Calculated properties

PBEsol+DMFT run on Cr2Al (space group I4/mcm) finished: electronic specific heat coefficient = 12.624 mJ/(mol K²)
PBEsol+DMFT run on Mo4AlSn (space group I422) finished: electronic specific heat coefficient = 15.708 mJ/(mol K²)
PBEsol+DMFT run on CoNi2 (space group Immm) finished: electronic specific heat coefficient = 73.98 mJ/(mol K²)
PBEsol+DMFT run on rock-salt NbC (space group Fm-3m) finished: electronic specific heat coefficient = 1.826 mJ/(mol K²); vs lab value: Sommerfeld coefficient 2.6 mJ/(mol K²) (low-temperature specific heat)
PBEsol+DMFT run on Fe3PtMn2 (space group Cmmm) finished: electronic specific heat coefficient = 60.60 mJ/(mol K²)
PBEsol+DMFT run on ReB2-type RuB2 (space group P63/mmc) finished: electronic specific heat coefficient = 3.030 mJ/(mol K²); vs lab value: RuB2 (Pmmn): Sommerfeld coefficient 1.65 mJ/(mol K²) (from 0.085 to 3 K, from the heat capacity, on a polycrystal)
PBEsol+DMFT run on Sr2RuAlSe6 (space group Fm-3m) finished: electronic specific heat coefficient = 45.58 mJ/(mol K²)
PBEsol+DMFT run on PbPdPt2O6 (space group Cmmm) finished: electronic specific heat coefficient = 7.90 mJ/(mol K²)
PBEsol+DMFT run on Ni2AuIn2 (space group P3m1) finished: electronic specific heat coefficient = 7.225 mJ/(mol K²)
PBEsol+DMFT run on NbPt3 (space group Fmmm) finished: electronic specific heat coefficient = 5.284 mJ/(mol K²)
PBEsol+DMFT run on Y5NiSe4 (space group I4/m) finished: electronic specific heat coefficient = 16.95 mJ/(mol K²)
PBEsol+DMFT run on TiNiCuAl (space group F-43m), external pressure of 8 GPa finished: electronic specific heat coefficient = 5.124 mJ/(mol K²)
PBEsol+DMFT run on Nb2CSe2 (space group R-3m) finished: electronic specific heat coefficient = 2.860 mJ/(mol K²)
PBEsol+DMFT run on Ti6O (space group Cmmm) finished: electronic specific heat coefficient = 17.206 mJ/(mol K²)
PBEsol+DMFT run on Ni2AgSb (space group Fm-3m), in the unit cell of Ni2CuSb finished: electronic specific heat coefficient = 4.776 mJ/(mol K²)
PBEsol+DMFT run on Fe7Cr6 (space group R-3m), biaxially strained by +2% in the (0001) plane finished: electronic specific heat coefficient = 81.87 mJ/(mol K²)
PBEsol+DMFT run on Mn2SiGe3 (space group Amm2) (remark: not the ground state) finished: electronic specific heat coefficient = 76.26 mJ/(mol K²)
PBEsol+DMFT run on Hf2CoSn(100) slab (space group P21/m), 5.4 Å slab finished: electronic specific heat coefficient = 6.684 mJ/(mol K²)
PBEsol+DMFT run on Sc2Co3Ir3B4 (space group P6/mmm), applied [1-100]–[0001] shear of +3.38% finished: electronic specific heat coefficient = 28.51 mJ/(mol K²)
PBEsol+DMFT run on FeNiAs (space group P-62m) (remark: not the ground state) finished: electronic specific heat coefficient = 40.23 mJ/(mol K²)
PBEsol+DMFT run on SrNi2Al9 (space group P6/mmm) finished: electronic specific heat coefficient = 9.60 mJ/(mol K²)
PBEsol+DMFT run on Ni2ZnPb4 (space group C2/m) finished: electronic specific heat coefficient = 9.394 mJ/(mol K²)
PBEsol+DMFT run on Ti4Ir2Co4NiPtAl4 (space group I-42m), +2% uniaxial strain along [001] finished: electronic specific heat coefficient = 66.78 mJ/(mol K²)
PBEsol+DMFT run on Ni3Pd3InSn (space group Pm), biaxially strained by -1% in the (010) plane finished: electronic specific heat coefficient = 14.968 mJ/(mol K²)
PBEsol+DMFT run on ZrRuNiIn (space group F-43m) finished: electronic specific heat coefficient = 9.260 mJ/(mol K²)
PBEsol+DMFT run on RhPd3 (space group I4/mmm) finished: electronic specific heat coefficient = 30.516 mJ/(mol K²)
PBEsol+DMFT run on Ti4TaV3N4 (space group I4mm) finished: electronic specific heat coefficient = 18.90 mJ/(mol K²)
PBEsol+DMFT run on SnNi2AuIn2 (space group Cmmm) finished: electronic specific heat coefficient = 7.794 mJ/(mol K²)
PBEsol+DMFT run on Nb3Te2 (space group Fmmm) finished: electronic specific heat coefficient = 6.015 mJ/(mol K²)
PBEsol+DMFT run on Pd4Cu (space group Fmmm) finished: electronic specific heat coefficient = 22.295 mJ/(mol K²)
PBEsol+DMFT run on YRhC2 (space group Amm2), +2% uniaxial strain along [010] finished: electronic specific heat coefficient = 1.888 mJ/(mol K²)
PBEsol+DMFT run on TaWNb2Si4Sb4 (space group I4mm) finished: electronic specific heat coefficient = 9.55 mJ/(mol K²)